DFT results

Formula & Symmetry & System & observed & Theory & Calculated min. direct gap [eV] \\
\hline
CSi5 & C222, orthorhombic & +3% biaxial strain in the (010) plane & - & HSE06 & 0.570 \\
r-BN & R3m & at 2 GPa & BN (hexagonal (layered), P63/mmc): smallest direct gap 6.42 eV (film, 300 K, photocurrent excitation spectroscopy) & HSE06 & 6.142 \\
BaO3Pd & P6_3/mmc, hexagonal & - & - & DD-r2SCANH & 4.003 \\
AlInO3 & R3m, rhombohedral & -1.2% biaxial strain in the (11-20) plane & - & r2SCAN0 & 5.388 \\